Crystal, Symmetry, System, expt., Method, Remark, Result
rhombohedral ZnCaAsCl, R-3m, -, -, r²SCAN+rVV10, -, average Bader volume per Ca atom 13.6 Å3; average Bader volume per Zn atom 14.8 Å3; average Bader volume per As atom 29.5 Å3; average Bader volume per Cl atom 33.7 Å3
orthorhombic YbLaO3, Pnma, -, -, r2SCAN, -, spontaneous electric polarisation (Ps) 0.0 μC cm⁻²
tetragonal Sn2MgY, P4/mmm, 119Sn Mössbauer parameters, -, r2SCAN, -, isomeric shift of Sn referred to CaSnO3 or SnO2 2.22 mm/s; Sn quadrupole splitting 1.61 mm/s; Vzz at the Sn nucleus -17.0 ×10²¹ V/m²; EFG asymmetry (Sn) 0.95
monoclinic IrP2, P21/c, "oxygen substitutional on phosphorus, 4e Wyckoff site, (x, y, z) = (0.34, 0.62, 0.13)", -, r²SCAN with HSE06 band edges, further charges may be stable, "ZPL position for hole capture by a center of charge 0 0.78 eV; relaxation energy E_rel (hole capture, initial charge 0) 0.13 eV; ⟨ħω⟩ (h⁺ capture, initial q = 0) 35 meV; lower limit on the Huang–Rhys factor for hole capture by a center of charge 0 3.7; classical hole capture barrier from the configuration coordinate diagram (initial charge 0) 0.80 eV; PL peak position for radiative hole capture by the 0 charge state 0.65 eV"
triclinic Zr7O11N2, P1, -, -, r2SCAN, without LO-TO splitting, highest optical phonon frequency at Γ 780 cm⁻¹
monoclinic Ir8Fe3, C2/m, "(100) slab, 8.1 Å thick film", -, PET-OMat-S (machine-learned potential), -, surface energy per unit area 2.95 J/m2
monoclinic W2ErKO8, C2/c, -, -, r2SCAN, 4f levels left out, E_above_hull 0.0 meV/atom; D_calc 7.51 g/cm3; formation energy per atom including spin-orbit coupling -2.773 eV per atom
tetragonal Ta3S2, I4/mmm, -, Ta3S2 (Aem2): volume = 18.05 Å³/atom (diffraction), BEEF-vdW, -, volume 18.2 Å³/atom
trigonal Cd2YbSb2, P-3m1, -, -, r²SCAN with spin–orbit coupling, "The undoped crystal's own electrons and holes change the coefficient by 10 μV/K or more up to 10²¹ per cm³ at 300 K, up to 10²¹ at 600 K and up to 10²¹ at 900 K, and the second set's often at heavier doping and lower temperature too. Those values, of which some even have their sign reversed, hang on the overlap, and on giving electrons and holes the same relaxation time. r2SCAN can close a real gap", number density of carriers of each sign without doping at 300 K 4.6e+20 cm⁻³; number density of carriers of each sign without doping at 600 K 8.1e+20 cm⁻³; number density of carriers of each sign without doping at 900 K 1.2e+21 cm⁻³
tetragonal PdBiAgF6, P42nm, -, -, r2SCAN, -, E_above_hull 78 meV/atom; cohesion energy 3.44 eV per atom; D_calc 6.00 g/cm3; formation energy per atom including spin-orbit coupling -1.757 eV per atom
tetragonal Co5Y2P2, P4/mmm, -, -, r2SCAN, -, total magnetic moment per atom 0.14 μ_B/atom
monoclinic HfO2, P21/c, carbon substitutional on oxygen adjacent to a sulfur substitutional on oxygen, -, r2SCAN, a level of C_O–S_O may be missing, charge-state transition level (+1/+2) referenced to the VBM 1.70 eV; charge-state transition level (0/+1) referenced to the VBM 2.38 eV; charge-state transition level (−2/0) referenced to the VBM 3.02 eV